With GFN1-xTB (tight binding), we obtain for In4P3As (space group R3m) a volume of 27 Å^3/atom.

Experiment gives B1 N1 (F-43m) a volume of 5.91 Å³/atom (diffraction). Calculations on cubic B1 N1 (space group No. 216) with PBE yield a volume of 6 Å^3/atom.

Experiment gives unstrained ScSb (Fm-3m) a volume of 24.87 Å³/atom (diffraction). Calculations on rock-salt ScSb (-0.5% (110) biaxial strain) with PBE yield a volume of 25 Å^3/atom.

Measurements on Mo (Im-3m) find a volume of 15.58 Å³/atom (diffraction). With r²SCAN, we obtain for cubic Mo (space group No. 229) a volume of 16 Å^3/atom.